Computed values

scandium silver sulfide Sc₂AgS (No. 63) / DFT (r2SCAN) / magnetic moment 0.0 μB per atom
aluminum nitride AlN, complex formed by a calcium substitutional on aluminum and a germanium substitutional on aluminum / DFT (r2SCAN) / transition level above valence band (+2/+1) -0.32 eV / transition level above valence band (+1/0) 0.20 eV / transition level above valence band (0/-2) 4.52 eV
La2Cu2O2TeS (P4mm), Mg on Cu's site / r²SCAN with HSE06 band edges (remark: further charges may be stable) / transition level above valence band (+1/-1) 1.91 eV / transition level below conduction band (+1/-1) 0.39 eV
Bi6 Mg1 O16 S2 (No. 5), aluminum substitutional on magnesium / r²SCAN with HSE06 band edges / zero phonon line (hole capture at charge 0) 3.79 eV / relaxation energy (hole capture at charge 0) 1.42 eV / mean phonon energy (hole capture at charge 0) 42 meV / classical barrier to nonradiative capture (hole capture at charge 0) 0.99 eV / emission peak if radiative (hole capture at charge 0) 2.37 eV / emission width at 300 K (hole capture at charge 0) 0.70 eV
palladium telluride PdTe (No. 160), (112̄0) face, t_film = 16.6 Å / hybrid DFT (HSE06) / calculated band gap 0.0 eV; vs observed: bulk PdTe (P63/mmc): band gap 0 eV (a metal, no gap)
hexagonal BaTiO₃, electrons in the conduction band / r²SCAN + spin-orbit coupling / highest power factor over relaxation time (900 K) 40 ×10¹⁰ W/(m K² s)
SrZnC2O6 (R-3), -0.75% biaxial strain in the (10-10) plane / DFT-PBEsol / calculated band gap 4.0 eV
intermetallic Zr₅Ga₂Bi₂ (No. 64) / DFT (r2SCAN) / plasma frequency 2.27 eV / rms Fermi velocity 2.52 ×10⁵ m/s / resistivity times mean free path 25.4 ×10⁻¹⁶ Ω m² / lowest plasma frequency 1.93 eV / highest plasma frequency 2.60 eV / resistivity times mean free path along best axis 19.7 ×10⁻¹⁶ Ω m²
intermetallic Ta₂Mo₃ (No. 166) / DFT (r2SCAN) / resistivity times mean free path along worst axis 12.9 ×10⁻¹⁶ Ω m²
potassium copper platinum sulfide KCuPtS₃ (No. 63) / hybrid DFT (HSE06) / volume 20 Å³ per atom
rubidium silver manganese bromide RbAg₂MnBr₈ (No. 2) / hybrid DFT (HSE06) / calculated band gap 0.2 eV
B2 Fe1 O6 Sn1 (No. 2) / r²SCAN+U (remark: without LO-TO splitting) / highest zone-center phonon 1246 cm⁻¹
lead tin sulfide Pb₂SnS₃ (No. 71), +1% isotropic strain within the (010) plane / DFT (r2SCAN) / energy relative to the unstrained cell 2.388 meV/atom / mean in-plane stress, positive in tension 1.432 GPa
TmAuIn (P-62m) / DFT (r2SCAN) / reflectance (450 nm) 47 % / reflectance (550 nm) 60 % / reflectance (633 nm) 58 % / reflectance (650 nm) 60 %
zinc manganese sulfide Zn₄MnS₅ (No. 8) / DFT (r2SCAN) / shear modulus 31.0 GPa / Young's modulus 81.6 GPa / Poisson ratio 0.32 / density 3.97 g/cm³ / hydrostatic bulk modulus 74.7 GPa / universal anisotropy index 0.87
intermetallic Fe₅Co₃ (No. 139) / DFT-PBEsol / volume 11 Å³ per atom
rubidium manganese iodide Rb₂MnI₆ (No. 225) / WC / largest spin moment on one atom 3.189 μB
strontium tin sulfide SrSnS₃ (No. 62) / DFT (r2SCAN) / formation energy -1.3 eV per atom
Rb2SnCl4I2 (I4/mmm) / revTPSS / calculated smallest direct gap 1.605 eV
TlErSe2 (R-3m) / r²SCAN+rVV10 / mean on site force constant (Tl) 26 N/m / mean on site force constant (Er) 118 N/m / mean on site force constant (Se) 87 N/m
cubic Y2O3 (Ia-3), Sb on Y's site, site 8a at 0 0 0, in the growth that favours it most / r²SCAN with HSE06 band edges / formation energy with Fermi level in mid gap 0.80 eV
Ba4 Ge3 O12 Sn1 (No. 1), +1% isotropic strain within the (001) plane / hybrid DFT (HSE06) / longest distance from Ge to its first shell of neighbours 1.822 Å / strain normal to the (001) plane -0.818 %
As4 Cd1 In4 Se1 (No. 160), cadmium vacancy / r²SCAN+rVV10 with HSE06 band edges (remark: further charges may be stable) / transition level above valence band (-1/-2) 0.12 eV / transition level below conduction band (-1/-2) 0.32 eV
calcium zinc oxide Ca₂ZnO₃ (No. 9) / r²SCAN+D4 / mean electronic relative permittivity 3.398 / long-wavelength refractive index (mean over directions) 1.843
amorphous Sn64Ga27Zn9 oxide / r²SCAN with HSE06's shift (remark: a learned potential made the glass) / refractive index at 633 nm 2.035
Ag1 O4 Se1 (No. 15) / DFT (r2SCAN) / magnetic moment 0.2 μB per atom
C₁₅H₁₆ClCuN₃O₂ (No. 2) / r²SCAN+rVV10 / formation energy -0.2 eV per atom
zinc gallium sulfide ZnGa₂S₄ (No. 111), temperature: 300 K / DFT (r2SCAN) / lattice thermal conductivity 16 W/(m K) / isotopically pure lattice thermal conductivity 17 W/(m K) / lattice thermal conductivity in 100 nm grains 7.2 W/(m K) / lattice thermal diffusivity 8.9 mm²/s / isochoric heat capacity 1.78 MJ/(m³ K) / heat capacity weighted anharmonic linewidth percent of frequency 0.70
δ-GeS₂ / r²SCAN+rVV10 / density 3.16 g/cm³ / energy above competing phases -115 meV/atom / cohesive energy 3.80 eV/atom; vs observed: GeS2 (orthorhombic, Fdd2): density 3.01 g/cm³ (298 K); GeS2 (phase not stated): cohesive energy 3.63 eV per atom (heats of formation)
Bi7 Sb24 Se48 Zr1 (No. 8) / r²SCAN+rVV10 / formation energy -0.3 eV per atom
C22H20N2O3 (P1) / r²SCAN+rVV10 / bulk modulus 12 GPa
intermetallic ScPtCu (No. 63) / DFT (r2SCAN) / states at Fermi level with spin-orbit coupling 0.42 per eV per atom / cohesive energy with spin-orbit coupling 5.08 eV/atom